[PET-OMAD-S (machine-learned potential)] TiCuIrAl (F-43m, no. 216): incompressibility = 179 GPa
[r2SCAN] Li3Pd2ZnGe2 (P-4m2, no. 115): density ρ = 6.65 g/cm³, energy above the convex hull of competing phases = 31 meV/atom, cohesive energy of the solid = 3.26 eV/atom, N(EF) = 0.29 per eV per atom
[PBEsol] LaZn5 (P6/mmm, no. 191): volume per atom = 17.4 Å³/atom [expt.: volume = 18.36 Å³/atom (296 K, diffraction)]
[r²SCAN+rVV10] FeSeCl7 (P1, no. 1): volume per atom = 26.4 Å³/atom [expt.: volume = 27.82 Å³/atom (diffraction)]
[PBEsol] GaBP2 (P3m1): lowest Γ-point phonon frequency excluding acoustic modes (imaginary reported as negative) = 114.1 cm^-1
[r²SCAN+rVV10, from the Fermi surface] Y3Sn2Ge3 (Cmcm): average plasma frequency = 3.69 eV
[r²SCAN+rVV10] beta-HfNBr: density ρ = 8.23 g/cm³, energy above the convex hull of competing phases = -157 meV/atom, cohesive energy of the solid = 6.27 eV/atom
[PBEsol] rock-salt HfC (Fm-3m), +3% uniaxial strain along [001], other dimensions held: electron-phonon resistivity at 300 K = 15.5 micro-ohm cm [expt.: unstrained HfC (rock salt, Fm-3m): resistivity = 45 μΩ cm]
[r²SCAN+rVV10] zincblende CuCl (F-43m, no. 216): heat of formation = -0.58 eV/atom [expt.: formation enthalpy = -137.2 kJ/mol]
[r²SCAN with independent particles and HSE06's gap, at 589 nm] K2Hg3Sn2F12 (C2/m, no. 12), gap: HSE06, wavelength: 589, thickness: 500: refractive index at 589 nm (for photon energies below the direct gap) = 1.89, optical birefringence at λ = 589 nm (provided ħω is below the direct bandgap) = 0.594
[HSE06@PBE] ordered Mg0.5Zn0.5O (R-3m, no. 166): computed direct gap Eg,dir = 4.853 eV [expt.: Mg0.5Zn0.5O (alloy, P63mc): band gap = 4.5 eV (film)]
[GW (G0W0 from PBE)] zinc-blende SiGe (F-43m), -1% biaxial strain in the (001) plane: computed Eg = 0.90 eV [expt.: Si0.5Ge0.5 (alloy, amorphous): optical gap = 1.43 eV (film, hydrogenated a-Si,Ge:H, about 50 at.% Ge, magnetron sputtered, Tauc plot)]
[r2SCAN] Na3CaNi4O8 (C2/m, no. 12): heat of formation = -1.56 eV/atom
[GFN1-xTB (tight binding)] monoclinic TiO, (001) biaxial strain, ε = -1% (remark: doubtful: it relaxed to a cell whose proportions differ from the given one's by over 8%): electronic density of states near the Fermi level (within about 0.2 eV) = 1.283 states/eV per atom, E_strained − E_unstrained = 1.263 meV/atom, average of the two in-plane principal stresses (tension taken as positive) = -1.983 GPa
[PET-OMAD-S (machine-learned potential)] Ti3NbH8 (Pm-3m): volume per atom = 7.2 Å³/atom
[LDA] HfCu2In (Fm-3m, no. 225): electronic density of states near the Fermi level (within about 0.2 eV) = 0.313 states/eV per atom, average vF = 7.400 10⁵ m/s
[PBE] HoAu3 (I4/mmm, no. 139): energy above the convex hull of competing phases = 43 meV/atom, N(EF) = 0.42 per eV per atom
[PBEsol] ZnTh2TiP2N8 (C2, no. 5): volume per atom = 12.0 Å³/atom
[r2SCAN] aluminogermanate sodalite Li4Al3Ge3O12Cl: volume per atom = 13.8 Å³/atom
[PBEsol+DMFT at 600 K, paramagnetic] TlLaMnO4 (P4/nmm, no. 129), double counting: following, kelvin: 600: paramagnetic bandgap Eg calculated with DMFT = 1.3 eV, largest PM-state long-lived site magnetic moment along one axis calculated with DMFT = 2.9 μB, largest instantaneous local magnetic moment along one axis from DMFT = 3.08 μB
[r2SCAN] Mn2Fe6O11 (P1, no. 1): volume per atom = 10.6 Å³/atom
[PBE] TiO2 (anatase), (001) biaxial strain, ε = +2.4%: computed direct gap Eg,dir = 2.281 eV [expt.: unstrained TiO2 (anatase, I41/amd): smallest direct gap = 3.98 eV (experiment quoted from earlier work)]
[r2SCAN] L12 ScAl3, under 2.5 GPa pressure: electron-phonon resistivity at 300 K = 5.7 micro-ohm cm
[PBE] La2ScCu2 (P4/mbm): net magnetic moment μ = 0.00 Bohr magnetons per atom
[r²SCAN] GaAs, doped with 10^16.4 cm⁻³ Be, grown at 750 °C with anion share 0.5 and 10^−1 bar of hydrogen, annealed at 400 °C (remark: in holes, at the solubility limit): doping limit in cm⁻³ (log10) = 20.54
[PET-OMAD-S (machine-learned potential)] Zr3NbC4 (Pm-3m, no. 221): incompressibility = 227 GPa
[HSE06] LuAcS3 (Pnma, no. 62): computed smallest direct gap = 1.51 eV
[PBEsol] KYbMg2O4 (P4/mmm): Hubbard-I promotion energy of an f electron into empty conduction states = 6.7 eV
[LDA] NiAs-type NiTe (P63/mmc): average vF = 5.348 10⁵ m/s
[LDA] TlBiS2 (R-3m, no. 166): volume per atom = 25.2 Å³/atom [expt.: volume = 26.59 Å³/atom (295 K, diffraction)]
[r²SCAN+rVV10] Tl2SrHfS4 (C2/c, no. 15): heat of formation = -1.50 eV/atom
[r2SCAN] NiPtSn2 (P-3m1, no. 164): volume per atom = 18.6 Å³/atom